Computed values

1. R-diniobium pentoxide, molybdenum dopant on a niobium site: r2SCAN with HSE06 band edges (remark: further charges may be stable) (+1/0) charge transition level above the VBM 2.80 eV, (+1/0) charge transition level below the CBM 0.92 eV
2. C$_{28}$H$_{16}$N$_2$ (space group C2/c), at a pressure of 4.5 GPa: PET-MAD-S 1.6+D3(BJ) (machine-learned potential) V/N 8 Å³/atom; vs experiment: C28H16N2 (C2/c) at ambient pressure: volume = 10.38 Å³/atom (190 K, diffraction)